Calculated properties

HSE06+SOC run on orthorhombic SnAg2TeS2 (Imm2), p-type transport finished: S at carrier concentration 1e+18 cm⁻³ and T = 600 K = 578 uV/K, S at carrier concentration 1e+19 cm⁻³ and T = 600 K = 382 uV/K, S at carrier concentration 1e+20 cm⁻³ and T = 600 K = 203 uV/K, S at carrier concentration 1e+21 cm⁻³ and T = 600 K = 82 uV/K
DFT (r2SCAN) run on hexagonal GaNiMg2 (P63/mmc) finished: perceptual lightness L* = 81, a* = 4, b* = 9, C* (CIELAB color) = 10
r2SCAN+rVV10 run on CuInHfTe2Se (Cmcm) finished: electron effective mass m* = 0.28 m_0
DFT (r2SCAN) run on orthorhombic AlSiCN (Pca21) finished: calculated bandgap = 3.13 eV
G0W0 from r2SCAN, plus r2SCAN's shift by spin-orbit coupling run on tetragonal Zn3As2 (P42/nmc), structure relaxed at the r²SCAN level finished: calculated smallest direct gap = 0.49 eV; vs measured: Zn3As2 (I41/acd): band gap 1.0 eV
HSE06+SOC run on Bi2ScAlO6 (P21/c), electrons finished: (S²σ/τ)_max at T = 300 K = 17 ×10¹⁰ W/(m K² s), (S²σ/τ)_max at T = 600 K = 36 ×10¹⁰ W/(m K² s), (S²σ/τ)_max at T = 900 K = 46 ×10¹⁰ W/(m K² s)
HSE06 with r2SCAN's spin-orbit shift run on HgI2 on Mo0.75W0.25S2 finished: calculated band gap of Mo0.75W0.25S2 = 2.064 eV, calculated band gap of HgI2 = 2.560 eV
r2SCAN+U run on rhombohedral Ni2PbGeO6 (R3) finished: electron occupation of the 6s subshell per lead atom = 1.0, occupied Pb 6s band centre relative to the VBM = -7.53 eV, electron occupation of the 6p subshell per lead atom = 0.9, occupied Pb 6p band centre relative to the VBM = -4.45 eV, electron occupation of the 3d subshell per nickel atom = 8.2, occupied Ni 3d band centre relative to the VBM = -2.47 eV
hybrid DFT (HSE06) run on 2H delafossite AlCuO2, arsenic replacing oxygen, 1 of 16 replaced finished: calculated largest E_g near the Fermi energy = 1.142 eV, calculated HOMO-LUMO gap = 0.000 eV, total magnetic moment per cell = 1 μB, largest local magnetic moment (spin contribution) = 0.232 μB
DFT (r2SCAN) run on cubic BiCoSc (F-43m) finished: maximum local spin magnetic moment μ_spin within a sphere = 1.11 μB
r2SCAN+rVV10 run on rhombohedral CaGeBr (R-3m) finished: formation enthalpy = -1.40 eV atom⁻¹
hybrid DFT (HSE06) run on beta-CdP2 (P43212) finished: calculated bandgap = 2.14 eV; vs measured: band gap 2.02 eV (single crystal, 293 K)
hybrid DFT (HSE06) run on C12H28O4P2S4 (P-1) finished: calculated smallest direct gap = 4.21 eV, calculated band gap including spin-orbit coupling = 4.22 eV
r2SCAN+rVV10 run on rhombohedral Bi2TeS2 (R-3m) finished: largest principal value of the r2SCAN BTE lattice thermal conductivity tensor at 300 K = 2.38 W/(m K)
r2SCAN+rVV10 run on Cs2KGdAt6 (Fm-3m) finished: average QTAIM atomic volume of Cs = 49.1 Å³, average QTAIM atomic volume of K = 20.2 Å³, average QTAIM atomic volume of Gd = 18.6 Å³, average QTAIM atomic volume of At = 64.3 Å³
LAK run on γ-CuTi-type AgTi finished: volume per atom = 18.4 Å^3/atom; vs measured: AgTi (P4/mmm): volume 17.17 Å³/atom (diffraction)
r2SCAN with HSE06 band edges run on benitoite-type MgKP3O9, missing potassium atom (remark: further charges may be stable) finished: charge-state transition level (0/-) referenced to the VBM = 1.63 eV, charge-state transition level (0/-) under the CBM = 5.38 eV
hybrid DFT (HSE06) run on RbNp2F8 (C2/m) finished: calculated smallest direct gap = 0.36 eV
DFT (r2SCAN) run on tetragonal RhLaNaH5 (P4/nmm) finished: energy above the convex hull = 56 meV atom⁻¹, cohesive energy (E_coh) = 3.27 eV atom⁻¹, crystal density = 4.39 g/cm^3
r2SCAN+rVV10 run on tetragonal Cs2GeI2Cl4 (I4/mmm) finished: volume per atom = 32.9 Å^3/atom
DFT (r2SCAN) run on triclinic TlGeClF6 (P1) finished: energy above the convex hull = 33 meV atom⁻¹, cohesive energy (E_coh) = 3.52 eV atom⁻¹, crystal density = 5.37 g/cm^3, formation energy with SOC = -2.118 eV atom⁻¹
r2SCAN+rVV10 run on rhombohedral RuRbCl6 (R-3m) finished: Néel point = 69 K, molecular-field ordering temperature = 96 K, paramagnetic Curie temperature θ_p = -101 K, magnon bandwidth W = 18 meV, maximum magnon velocity v_max = 9.1 km s⁻¹
optB88-vdW run on monoclinic HgTeSe2 (C2/m) (remark: without LO-TO splitting) finished: highest Γ-point phonon frequency = 196 1/cm
r2SCAN+rVV10 run on amorphous 47ZrO2·31TiO2·11HfO2·11MgO (remark: a learned potential made the glass; this method failed its lab check; its conductivities tend to be low) finished: κ_AF at 300 K = 1.07 W/(m K), 300 K thermal diffusivity = 0.410 mm²/s
hybrid DFT (HSE06) run on CaLaAlO4 (I4mm) finished: calculated smallest direct gap = 4.93 eV, calculated band gap including spin-orbit coupling = 4.48 eV
r2SCAN+rVV10 run on tetragonal Sr2IBrF2 (P4mm) finished: V_zz at the I nucleus = 0.83 ×10²¹ V/m², (V_xx − V_yy)/V_zz at the I site = 0.00, magnitude of C_Q(I) = 13.8 MHz, highest I NQR frequency = 4.14 MHz, V_zz at the Br nucleus = -7.26 ×10²¹ V/m², (V_xx − V_yy)/V_zz at the Br site = 0.00
hybrid DFT (HSE06) run on amorphous SiO2, Tl on Si's site (remark: this method missed its lab check; a learned potential made the glass; HSE06 spreads holes too much in silica) finished: SD of vertical charge transition level from E_VBM across defect sites (q: 0 → -1) = 0.33 eV, SD of vertical charge transition level from E_VBM across defect sites (q: -1 → 0) = 0.07 eV, SD of vertical charge transition level from E_VBM across defect sites (q: -2 → -1) = 0.57 eV
DFT (PBEsol) run on monoclinic AlIn3P2Sb2 (Cm) finished: electron effective mass m* = 0.05 m_0
r2SCAN+rVV10 run on C10H14B2CdCl4N2O4 (P-1) finished: hole mass m_h at 4° off the b-axis = 10 m_0, hole effective mass m_h* at 14° from [100] = 17 m_0
DFT (r2SCAN) run on MnFeAl4 (Cmmm), (100) surface finished: surface energy = 1.16 J/m2
r2SCAN+rVV10 run on monoclinic PaDySe4 (C2/m) (remark: 4f levels left out) finished: energy above the convex hull = 24 meV atom⁻¹, crystal density = 6.54 g/cm^3
DFT (r2SCAN) run on triclinic AgY6Ge2S14 (P1) finished: magnetization M = 0.00 μ_B/atom